Crystal  Space group  System  Theory  Result  experimental value
Co₄GeSi₃  R3  neutral Co-on-Ge antisite defect, 32-atom host supercell  GGA-PBEsol  mean outward displacement of first-shell atoms from the defect site -0.026 Å; largest displacement magnitude among host-lattice atoms 0.092 Å  -
MgTa₃H₅  Cm  compare: mixture  LDA against the same mixture  E(compound) − E(competing-phase mixture) in DFT-LDA -9 meV per atom  -
AuTh₂ON  I4̄m2  -  r²SCAN  mass density 11.37 g/cm^3; formation energy ΔE_cp relative to the most competing phases 42 meV per atom; E_coh 6.74 eV atom⁻¹; DOS at E_F 0.59 per eV per atom  -
KIr₂Si₂  I4/mmm  -  r²SCAN  magnetic moment per atom 0.00 μB per atom  -
BaSn₂I₆  R3̄m  -  r2SCAN+rVV10  atomic volume 44.0 A^3/atom  -
LiCaFeF6  P312  -  r2SCAN+U  atomic volume 12.3 A^3/atom  -
KCu₂F₅  I4/mmm  -  r²SCAN  mass density 4.15 g/cm^3; E_coh 3.74 eV atom⁻¹  -
Ga3AlN4  P3m1  -  r2SCANh  calculated electronic band gap 3.54 eV  Al0.25Ga0.75N (alloy): optical gap 4.2 eV (film, nanostructure, 10 K, approximate absorption edge, waveguide layer in GaN quantum dot heterostructure, photoluminescence excitation)
SrMg₂N₂  P3̄m1  -1.6% uniaxial deformation along [112̄0]  HSE06@PBE  calculated electronic band gap 3.00 eV  -
BaU₂TiN₅  Immm  -  r²SCAN  ΔE_f -1.58 eV atom⁻¹  -
rhombohedral germanium monotelluride  -  +2% (0001) biaxial strain  GGA-PBE  atomic volume 28.5 A^3/atom  unstrained GeTe (Fm-3m): volume 27.16 Å³/atom (diffraction)
ReP  Pnma  -  r²SCAN  atomic volume 13.7 A^3/atom  -